anisotropic Eliashberg theory in r2SCAN run on LiPdH (P4/mmm) finished: anisotropic Eliashberg T_c (r2SCAN) = 0.0 K
anisotropic Eliashberg theory in r2SCAN run on Zr4Tc3Pt (Im-3m) finished: anisotropic Eliashberg T_c (r2SCAN) = 0.0 K
anisotropic Eliashberg theory in r2SCAN run on Th2Re3Al (P63/mmc) finished: anisotropic Eliashberg T_c (r2SCAN) = 2.8 K
anisotropic Eliashberg theory in r2SCAN run on fluorite-type PtGa2 (Fm-3m) finished: anisotropic Eliashberg T_c (r2SCAN) = 2.3 K; vs experiment: superconducting temperature = 1.8 K (CaF2 type)
anisotropic Eliashberg theory in r2SCAN run on CaPtSi3 (I4mm) finished: anisotropic Eliashberg T_c (r2SCAN) = 1.8 K; vs experiment: superconducting temperature = 2.3 K (from the heat capacity's onset, on a polycrystal with impurity phases)
anisotropic Eliashberg theory in r2SCAN run on BaPtAs (P-6m2) finished: anisotropic Eliashberg T_c (r2SCAN) = 4.6 K
anisotropic Eliashberg theory in r2SCAN run on Li2IrN (Immm) finished: anisotropic Eliashberg T_c (r2SCAN) = 2.5 K
anisotropic Eliashberg theory in r2SCAN run on BaLa3Bi4 (Pm-3m) finished: anisotropic Eliashberg T_c (r2SCAN) = 0.0 K